DFT results

r²SCAN gives ScCrSi (Pnma) a magnitude of e²qQ/h at the Cr site of 2.73 MHz, a max. NQR freq. (Cr) of 1.43 MHz, an electric field gradient Vzz at Si of -0.66 ×10²¹ V/m² and a η of the EFG at Si of 0.81.

r²SCAN predicts that the (10-12) surface of Zr2Ga (P63/mmc) has a work function φ of 3.8 eV.

r²SCAN gives orthorhombic Y3Mg2AgAu3 (Amm2, orthorhombic) a first-neighbor distance r(Mg–Au) of 2.70 Å, a first-neighbor distance r(Ag–Au) of 2.89 Å and a first-neighbor distance r(Y–Au) of 3.06 Å.

r2SCAN+rVV10 predicts that SiB0.515 glass (mass density 2.258 g cm⁻³) (remark: a learned potential made the glass; this method failed its lab check; its conductivities tend to be low) has a κ at room temperature in the Allen-Feldman model of 0.709 W/m-K and a thermal diffusivity D at room temperature of 0.383 mm²/s.

r²SCAN gives tetragonal SrCoIrB2 (I-4m2, tetragonal) a shear modulus G of 69.6 GPa, a Young's modulus of 172 GPa, a Poisson ratio of 0.23, a calculated density of 7.94 g/cm3, a hydrostatic bulk modulus of 99.4 GPa and an elastic anisotropy (universal index) of 1.4.

r²SCAN gives tetragonal NdCu9Al2 (I41/amd, tetragonal) a ρλ product along the least favorable axis of 13.1 ×10⁻¹⁶ Ω m².

PBEsol+DMFT gives tetragonal Mn2AgSnS4 (I-4, tetragonal) a largest local d moment surviving at long times in the paramagnet of 4.372 μB and a largest instantaneous d-electron local moment of 4.428 μB.

HSE gives AgCNS (Pnnm) (-0.75% biaxial strain in the (001) plane) a calculated electronic band gap of 3.4 eV. When AgCNS (C2/c) is measured, the band gap is 3.4 eV (powder, nanostructure, diffuse reflectance).

HSE12+SOC predicts that tetragonal Sc2GaAl3N6 (P4mm, tetragonal) has a calculated widest gap in the density of states around EF of 2.252 eV and a calculated highest occupied to lowest unoccupied eigenvalue gap of 2.252 eV.

r2SCAN+rVV10 predicts that La2Si2I (Imma) has an average interband ε₂ between 800 and 2500 nm of 11.

SevenNet-0 (machine-learned potential) gives rhombohedral Mg4RhPd2Ag (R-3m, rhombohedral) a GH of 23.25 GPa, a Hill Young's modulus EH of 64.33 GPa, a single-crystal elastic constant C11 of 133.0 GPa, a single-crystal elastic constant C12 of 75.38 GPa, a single-crystal elastic constant C13 of 64.75 GPa and a single-crystal elastic constant C33 of 152.2 GPa.

r²SCAN gives triclinic zinc disulfate (ZnS2O7) (P-1, triclinic) an effective mass of electrons of 0.57 m_e.

r²SCAN gives Sc2HfAl9 (P4/mmm) (remark: metallic, and in good metals electrons carry most of the heat) an electronic thermal conductivity from the Wiedemann–Franz law at room temperature of 78 W/m-K, a Pugh's ratio B/G of 1.30, a longitudinal elastic wave velocity (vl) of 6.96 km s⁻¹, a shear-wave speed cs of 4.29 km s⁻¹, a mean sound velocity vm of 4.73 km s⁻¹, a Debye temperature θD of 548 K and a κL,min of 1.3 W/m-K.

GGA-PBEsol predicts that tetragonal MgFeAs (P4/nmm, tetragonal) has a magnetization M of 0.0 μB/atom.

r2SCAN+rVV10 predicts that Ru2CuAl4 (I4/mmm) has a density of states within about 0.2 eV of the Fermi energy of 0.406 states/eV per atom.

r²SCAN gives Rh2VAl (P4/mmm) a Rh-4d N(EF) per eV per Rh atom of 0.30, a V-3d N(EF) per eV per V atom of 0.94 and an Al-3p N(EF) per eV per Al atom of 0.098.

r²SCAN predicts that cubic Sr2Ca6PtAg (Fm-3m, cubic) has a total spin magnetic moment with spin-orbit coupling of 0.48 μB per formula unit.

GGA-PBEsol gives FeCuC5N6O (I4mm) (+1.2% biaxial strain in the (001) plane) (remark: without LO-TO splitting) an ω_max(Γ) of 2209 1/cm.

r2SCAN+rVV10 shifted to the HSE06 gap gives triclinic C10H10Br2Cl4CoN2 (P-1, triclinic) a direct absorption onset at α = 1 μm⁻¹ of 3.75 eV, a calculated excess of the optical onset over the energy gap of 0.37 eV, a direct absorption onset at α = 10 μm⁻¹ of 5.32 eV, a direct absorption coefficient at 589 nm of 0.00 per μm and a maximum theoretical PV efficiency for a 0.5-micrometer-thick absorber (direct absorption only) of 0.7 %.

r²SCAN gives Ca2SnO4 (Imma) an electron polaron coupling constant α of 1.66, a binding energy of the electron polaron of 115 meV, a conduction-band polaron mass of 0.52 m_e, a hole Fröhlich coupling constant of 3.58, a polaronic binding energy of a hole of 257 meV and a polaron effective mass mp* (holes) of 4.2 m_e.

r2SCAN with HSE06 band edges predicts that V_O in rhombohedral TiNb3O6 (R-3, rhombohedral) (Wyckoff position 18f (0.03, 0.21, 0.67)) has a number of unpaired electrons in the +1 charge state of 1 and a number of unpaired electrons in the 0 charge state of 0.00.

HSE gives Li3Cr2NpS6 (C2/m) a calculated electronic band gap of 1.6 eV.

BLYP gives trigonal ordered Mo0.5W0.5Al5 (P321, trigonal) (2/2 SL) an atomic volume of 16 Å3/atom.

r²SCAN predicts that monoclinic Ni2CuAl2 (C2/c, monoclinic) has a ρλ product along the least favorable axis of 16.8 ×10⁻¹⁶ Ω m².

r²SCAN predicts that orthorhombic Ti3Nb3Sn2 (Pmm2, orthorhombic) has a magnetization of 0.28 T and a spin polarization at EF of 14 %.

r2SCAN with spin–orbit coupling predicts that hexagonal CoNi7 (P-6m2, hexagonal) has an orbital moment per Co atom (M ∥ c) of 0.080 μB and an orbital moment of Co for a-axis magnetisation of 0.078 μB.

r²SCAN predicts that the (101) tetragonal CuMgZnF6 surface (P42nm, tetragonal) (F termination above Zn, F and F, from the bulk band edges) has a conduction band minimum below the vacuum level of 5.7 eV.

r2SCAN+rVV10 gives rhombohedral MnGe2Te4 (R-3m, rhombohedral) (for T = 300 K) a median speed of heat-carrying phonons along the highest-κ direction of 1.2 km s⁻¹ and a median heat-carrier lifetime in the most thermally conductive direction of 13 ps.

r²SCAN gives the (100) surface of HfZrNb2Si2 (I4mm) (7.6 Å film) a density of states within about 0.2 eV of the Fermi energy of 1.072 states/eV per atom.

r²SCAN gives tetragonal YbPdF4 (I4/mcm, tetragonal) a modulus of the Yb atomic spin moment with SO coupling of 0.71 μB and a modulus of the Pd atomic spin moment with SO coupling of 0.91 μB.

r²SCAN gives Hf2Zn2In (P4/mbm) a ρλ product along the least favorable axis of 34.7 ×10⁻¹⁶ Ω m².

r²SCAN gives rhombohedral Cu4GeP10 (R3m, rhombohedral) an electric field gradient Vzz at Ge of -6.05 ×10²¹ V/m², a η of the EFG at Ge of 0.00, a magnitude of e²qQ/h at the Ge site of 28.7 MHz and a max. NQR freq. (Ge) of 4.78 MHz.